When La3PdInS7 (P6_3) is calculated with DFT-HSE06, the calculated direct band gap is 1.07 eV.
We ran DFT-HSE06 on Sm2Bi2Ti3O12 (I4/mmm) (remark: 4f levels left out) and found that its calculated direct band gap is 4.04 eV and its calculated band-gap energy (incl. SOC) is 3.62 eV.
When Ge2SeS (P21/m) is calculated with DFT-HSE06, the calculated direct band gap is 1.57 eV. In experiments on Ge2SeS (alloy, Pnma), the smallest direct gap is 1.38 eV (polarised absorption and photoreflectance).
When thulium orthochromite (TmCrO3) (Pnma) is calculated with DFT-HSE06 (remark: 4f levels left out), the calculated direct band gap is 4.52 eV. Experiment gives it a band gap of 3.29 eV (powder, UV-Vis diffuse reflectance).
When KTlGeF6 (P312) is calculated with DFT-r2SCAN, the calculated direct band gap is 5.62 eV and the calculated band-gap energy (incl. SOC) is 5.30 eV.
When tetragonal scheelite bismuth vanadate is calculated with DFT-HSE06, the calculated direct band gap is 3.37 eV, the calculated band-gap energy (incl. SOC) is 3.09 eV and the calculated SOC-corrected minimum direct gap is 3.18 eV.
When chalcopyrite zinc silicon arsenide is calculated with DFT-HSE06, the calculated direct band gap is 1.77 eV and the calculated band-gap energy (incl. SOC) is 1.71 eV. Experimentally, it has a smallest direct gap of 2.13 eV (chalcopyrite, 300 K, A transition, pseudodirect material) and a band gap of 1.7 eV.
We ran DFT-HSE06 on CsRb2OsCl8 (P2/m) and found that its calculated direct band gap is 0.61 eV.
We ran DFT-HSE06 on PrV2O6(IO3) (Pbcm) (remark: 4f levels left out) and found that its calculated direct band gap is 3.97 eV, its calculated band-gap energy (incl. SOC) is 3.92 eV and its calculated SOC-corrected minimum direct gap is 3.97 eV.
When Sr4Al6O12S (I-43m) is calculated with DFT-HSE06, the calculated direct band gap is 4.45 eV and the calculated band-gap energy (incl. SOC) is 4.44 eV.
When Ge2VBr6 (C2/m) is calculated with r2SCAN+U+rVV10, the calculated direct band gap is 2.03 eV.
When thallium tetrathiophosphate (Tl3PS4) (Pnma) is calculated with AM05, the calculated direct band gap is 2.19 eV. Measurements on it find a band gap of 2.0 eV (from S K emission and absorption edges, error 0.2 eV, X-ray emission and absorption).
When orthorhombic calcium hydride is calculated with HSEsol, the calculated direct band gap is 4.75 eV.
We ran DFT-r2SCAN on Fe5O8 (Cmc2_1) and found that its calculated direct band gap is 0.19 eV.
We ran r2SCAN+rVV10 on Na2TlScI6 (R3) and found that its calculated direct band gap is 2.46 eV and its calculated band-gap energy (incl. SOC) is 2.19 eV.
We ran DFT-HSE06 on SrMgB2O5 (P21/c) and found that its calculated direct band gap is 6.64 eV and its calculated band-gap energy (incl. SOC) is 6.62 eV.
We ran DFT-HSE06 on Tl2YGaCl6 (R-3) and found that its calculated direct band gap is 3.66 eV, its calculated band-gap energy (incl. SOC) is 3.51 eV and its calculated SOC-corrected minimum direct gap is 3.51 eV.
We ran DFT-HSE06 on C14H12F2N4S2 (P-1) and found that its calculated direct band gap is 3.83 eV and its calculated band-gap energy (incl. SOC) is 3.81 eV.
We ran DFT-HSE06 on Tb3CrSe6 (Pnnm) (remark: 4f levels left out) and found that its calculated direct band gap is 0.90 eV.
When Mg3Si5As6 (R3) is calculated with r2SCANh, the calculated direct band gap is 2.44 eV, the calculated band-gap energy (incl. SOC) is 1.91 eV, the crystallographic density Dx is 3.45 g/cc and the decomposition energy (negative if stable) is 35 meV atom⁻¹.
When Rb3NaW2O8 (P-3m1) is calculated with GW (G0W0 from r2SCAN), the calculated direct band gap is 7.68 eV, the quasiparticle residue at the top of the valence band is 0.78, the quasi-particle pole strength at the conduction band bottom is 0.87, the calculated band-gap energy (incl. SOC) is 7.64 eV and the calculated SOC-corrected minimum direct gap is 7.65 eV.
When Ba3Si2P4 (C2/c) is calculated with r2SCAN+rVV10, the calculated direct band gap is 0.67 eV.
We ran HSE06+D3 on lead(IV) sulfide (PbS2) (P-3m1) and found that its calculated direct band gap is 1.01 eV, its calculated band-gap energy (incl. SOC) is 0.87 eV, its crystallographic density Dx is 6.58 g/cc and its decomposition energy (negative if stable) is 392 meV atom⁻¹.
We ran DFT-HSE06 on LiSr3BiO6 (C2/c) and found that its calculated direct band gap is 3.93 eV, its calculated band-gap energy (incl. SOC) is 3.71 eV and its calculated SOC-corrected minimum direct gap is 3.96 eV.
We ran mBJ on M'-type yttrium tantalate (single point on the r2SCAN geometry) and found that its calculated direct band gap is 5.67 eV. Experimentally, YTaO4 (C2/c) has a band gap of 5.0 eV (transmittance).
We ran DFT-HSE06 on RaLaF5 (C2/c) and found that its calculated direct band gap is 8.97 eV, its calculated band-gap energy (incl. SOC) is 8.85 eV and its calculated SOC-corrected minimum direct gap is 8.85 eV.
When Sr3SnH2 (Cmcm) is calculated with DFT-HSE06, the calculated direct band gap is 0.56 eV, the calculated band-gap energy (incl. SOC) is 0.52 eV and the calculated SOC-corrected minimum direct gap is 0.52 eV.
We ran DFT-HSE06 on Cs3Tl3CdBr8 (R-3m) and found that its calculated direct band gap is 4.12 eV, its calculated band-gap energy (incl. SOC) is 3.84 eV and its calculated SOC-corrected minimum direct gap is 3.84 eV.
We ran DFT-HSE06 on Rb2Te3 (Immm) and found that its calculated direct band gap is 1.30 eV, its calculated band-gap energy (incl. SOC) is 1.11 eV and its calculated SOC-corrected minimum direct gap is 1.20 eV.
We ran DFT-HSE06 on C4H6AgN3O5 (Pnma) and found that its calculated direct band gap is 4.22 eV and its calculated band-gap energy (incl. SOC) is 4.17 eV.
We ran r2SCAN+rVV10 on C10H10N4O6Zn (P2_1/c) and found that its calculated direct band gap is 2.73 eV.
We ran DFT-HSE06 on Ba3B6O11F2 (P2_1) and found that its calculated direct band gap is 7.08 eV and its calculated band-gap energy (incl. SOC) is 7.08 eV.